Computed values

HSE predicts that C14H8MnN8 (C2/c, no. 15) has a calculated least direct gap of 3.18 eV.
HSE gives AgInZrS4 (Imma, no. 74) a calculated least direct gap of 1.46 eV and a calculated band gap with spin-orbit coupling of 1.45 eV.
HSE gives GdVO4 (I41/amd) a calculated least direct gap of 4.52 eV and a calculated band gap with spin-orbit coupling of 4.52 eV.
HSE predicts that MnFeCl5 (C2/c, no. 15) has a calculated least direct gap of 1.91 eV.
HSE gives C20H24N2O10 (P-1, no. 2) a calculated least direct gap of 3.55 eV and a calculated band gap with spin-orbit coupling of 3.08 eV.
HSE gives Sr2YNbO6 (Fm-3m) a calculated least direct gap of 4.53 eV and a calculated band gap with spin-orbit coupling of 4.50 eV. Experiment gives Sr2YNbO6 (P21/c) a band gap of 3.9 eV (powder, diffuse reflectance).
r²SCAN predicts that MgTi2O5 (Cmc21) has a calculated least direct gap of 3.28 eV. In experiments on MgTi2O5 (Cmcm), the band gap is 3.6 eV (298 K).
HSE gives CsAgSrCl4 (P21/m, no. 11) a calculated least direct gap of 4.80 eV and a calculated band gap with spin-orbit coupling of 4.71 eV.
r2SCAN+rVV10 gives C4H2CsN3O4 (P21/c, no. 14) a calculated least direct gap of 3.74 eV.
r2SCANh predicts that half-Heusler hafnium nickel tin has a calculated least direct gap of 1.78 eV.
r²SCAN predicts that Li3SmDy2Se6 (C2/m, no. 12) (remark: 4f levels left out) has a calculated least direct gap of 2.43 eV.
GW (G0W0@r2SCAN) predicts that ordered AgGaTe1.5S0.5 (C2, no. 5) has a calculated least direct gap of 1.50 eV, a quasiparticle weight at valence top of 0.76, a quasiparticle weight at conduction bottom of 0.79, a calculated band gap with spin-orbit coupling of 1.39 eV and a calculated least direct gap with spin-orbit coupling of 1.39 eV.
HSE predicts that ordered Cs0.5Na0.5AcO2 (Cmcm, no. 63) has a calculated least direct gap of 4.36 eV, a calculated band gap with spin-orbit coupling of 4.08 eV and a calculated least direct gap with spin-orbit coupling of 4.26 eV.
HSE gives C18H13Cl2NO2 (P-1, no. 2) a calculated least direct gap of 3.63 eV and a calculated band gap with spin-orbit coupling of 3.60 eV.
r2SCAN+rVV10 predicts that LiHI (C2/m) has a calculated least direct gap of 5.54 eV and a calculated band gap with spin-orbit coupling of 4.90 eV.
r2SCAN+rVV10 predicts that PtHBr (Ama2, no. 40) has a calculated least direct gap of 1.93 eV and a calculated band gap with spin-orbit coupling of 1.48 eV.
HSE predicts that Be3AsN (R3c, no. 161) has a calculated least direct gap of 1.40 eV and a calculated band gap with spin-orbit coupling of 1.37 eV.
HSE predicts that Ca2MnN3 (P-1, no. 2) has a calculated least direct gap of 1.69 eV.
HSE gives C15H11CrNO3 (P-1, no. 2) a calculated least direct gap of 3.85 eV and a calculated band gap with spin-orbit coupling of 3.82 eV.
r2SCAN+U gives La2FeCrO6 (P21/c, no. 14) a calculated least direct gap of 2.01 eV.
HSE predicts that K2TbTmS4 (P2/m) (remark: 4f levels left out) has a calculated least direct gap of 3.22 eV.
HSE gives Sr2CuAuP2 (P-6m2, no. 187) a calculated least direct gap of 0.35 eV and a calculated band gap with spin-orbit coupling of 0.00 eV.
HSE predicts that rubidium calcium chloride (I4/mcm, no. 140) has a calculated least direct gap of 6.75 eV and a calculated band gap with spin-orbit coupling of 6.73 eV.
HSE gives K3AgO (Pm-3m, no. 221) a calculated least direct gap of 1.48 eV.